According to r²SCAN, the β-LaSc3(BO3)4(10-11) surface (R32, no. 155) (top layer O, then O and B, from the bulk band edges) has a surface ionization potential (IP) of 6.79 eV.
At the GGA-PBEsol level, monoclinic Au2 Sc1 Ti1 (P2/m, no. 10) (2 + 2 superlattice) shows a longitudinal acoustic velocity (polycrystalline average) of 3.847 km/s, a S-wave velocity of the polycrystalline material of 1.628 km/s and a Debye characteristic temperature from elastic data of 210.6 K.
At the r2SCAN+rVV10 level, Sr3BN3 (P4/mmm) shows a density of 4.32 g cm⁻³, a ΔE vs. competing phases of -47 meV per atom and an E_coh of 4.95 eV/atom.
According to r²SCAN, hexagonal Ni5 P4 (P63mc, no. 186) (remark: metallic, and in good metals electrons carry most of the heat) has a ratio of bulk to shear moduli (K/G) of 2.15, a longitudinal wave velocity of 6.83 km/s, a vt of 3.66 km/s, an average sound velocity of 4.09 km/s, a Debye temperature θD of 533 K and a glass limit of κ_lat of 1.5 W m-1 K-1.
According to r²SCAN, Rh4InAs3 (Imm2) has a ħω_p (intraband, unscreened) of 3.08 eV, a smallest principal value of unscreened ħω_p of 2.54 eV, an energy of the lowest-lying plasmon of 18.95 eV, a solar absorptance αs (opaque) of 47 %, a daylight transmission at 10 nm thickness of 24 % and a hyperbolic window width of 0.00 eV.
At the HSE level, a pair made of Mg on the Sc site and a Sc-site vacancy in cubic Sc2O3 (Ia-3, no. 206) shows a metastable double acceptor level (−1/−2) above Ev of 2.40 eV, a metastable double acceptor level (−1/−2) below Ec of 3.30 eV, a metastable triple acceptor level (−2/−3) above Ev of 1.95 eV and a metastable triple acceptor level (−2/−3) below Ec of 3.74 eV.
According to r2SCAN+rVV10, trigonal Au1 Bi2 Ni1 (P-3m1, no. 164) has a ΔHf of -0.01 eV/atom.
At the rSCAN level, the rhombohedral Ga2 Se1 Y2(11-20) surface (R-3m, no. 166) (8.2 Å film) shows a calculated band gap Eg of 0.00 eV.
According to HSE06 + spin-orbit coupling, free carriers (electrons) in orthorhombic B4 O7 Zn1 (Cmcm, no. 63) has a (S²σ/τ)_max at T = 300 K of 3.4 ×10¹⁰ W/(m K² s), a (S²σ/τ)_max at T = 600 K of 9.4 ×10¹⁰ W/(m K² s) and a (S²σ/τ)_max at T = 900 K of 18 ×10¹⁰ W/(m K² s).
At the r²SCAN level, rhombohedral Ag1 La4 Mg1 Zn2 (R-3m, no. 166) shows a shear modulus of 19.1 GPa, an elastic modulus of 50.2 GPa, a Poisson's coefficient ν of 0.32, a density of 6.09 g cm⁻³, a K of 46.1 GPa and a universal anisotropic index of 1.5.
According to r²SCAN, monoclinic Ag2 P1 S4 Sb1 (Cm, no. 8) has a mh* (12° from c*) of 0.71 m_e, a hole effective mass mh* at 12° from [100] of 2.1 m_e and a hole eff. mass (b direction) of 3.5 m_e.
According to HSE06 + spin-orbit coupling, holes in BaCrO4 (Pnma) has a S at carrier concentration 1e+18 cm⁻³ and T = 300 K of 731 uV/K, a S at carrier concentration 1e+19 cm⁻³ and T = 300 K of 533 uV/K, a S at carrier concentration 1e+20 cm⁻³ and T = 300 K of 335 uV/K and a S at carrier concentration 1e+21 cm⁻³ and T = 300 K of 142 uV/K.
According to r2SCAN+U, triclinic Cr2 Cu5 O10 (P-1, no. 2) has a shear modulus of 30.2 GPa, an elastic modulus of 79.1 GPa, a Poisson's coefficient ν of 0.31, a density of 4.76 g cm⁻³, a K of 59.8 GPa and a universal anisotropic index of 1.7.
According to r2SCAN+rVV10, P-62m SrAs(10-10) on Ia-3 Dy2O3(110) has a W_sep of 1.28 J m⁻², a smallest cross-interface atomic separation of 2.33 angstrom and an interfacial dipole energy of 0.55 eV.
According to r²SCAN, monoclinic Ga2 In2 Sr3 (C2/m, no. 12) has a ρλ along the worst axis of 123 ×10⁻¹⁶ Ω m².
According to r2SCAN+rVV10, monoclinic As4 Ba3 In2 (C2/m, no. 12) (at 300 K) has a median heat-carrier MFP of 14 nm, a median velocity of the phonons responsible for heat conduction of 1.4 km/s and a median phonon scattering time for heat-carrying modes of 9.2 ps.
At the HSE level, Mg on B's site next to a vacancy of B in h-BN (P63/mmc) (remark: Mg_B–v_B(-2) may not be converged; Mg_B–v_B can rearrange into a lower defect; v_B can rearrange into a lower defect) shows a pair binding energy for (Mg_B–V_B)⁻² from Mg_B⁻¹ + V_B⁻¹ (> 0 is attractive) of 1.88 eV.
At the r²SCAN level, melt-quenched amorphous Co-Zr (17 at.% Zr, balance Co) (remark: a learned potential made the glass) shows a density of 8.392 g cm⁻³ and a per-atom formation energy of -0.019 eV/atom.
According to r2SCAN+rVV10, monoclinic Al1 In1 N2 (Cm, no. 8) has a density of 5.54 g cm⁻³, a ΔE vs. competing phases of 58 meV per atom and an E_coh of 4.85 eV/atom.
At the r2SCANh level, triclinic BaRe2O8·H2O (P-1, no. 2) shows a calculated minimum vertical gap between the valence and conduction bands of 5.50 eV, a density of 5.19 g cm⁻³ and a ΔE vs. competing phases of -2 meV per atom.
At the RPBE level, tetragonal Eu1 Ge3 Ir1 (I4mm, no. 107) (remark: in its own antiferromagnetic order) shows a magnetization M of 0.00 μ_B/atom. Measurements on it find a saturation moment per atom of 1.4 μB (single crystal, in a saturating field, high-field magnetization).
At the the bands' velocities (r2SCAN, with PBEsol's spin-orbit correction) level, ZrTiIr (Imma) shows a plasma frequency (r2SCAN, with any SOC correction) of 3.30 eV.
According to r2SCAN + spin-orbit coupling, tetragonal Ba4 Ce3 O10 (I4/mmm, no. 139) has a magnitude of the valence-band spin splitting of 0.00 meV, a linear-in-k valence-band spin-splitting parameter of 0.00 eV Å, a CB spin splitting of 0.00 meV and a spin-splitting coefficient α for conduction electrons of 0.00 eV Å.
According to HSEsol, trigonal Ba1 Mg1 O2 (P3121, no. 152) has a calculated band gap Eg of 4.73 eV.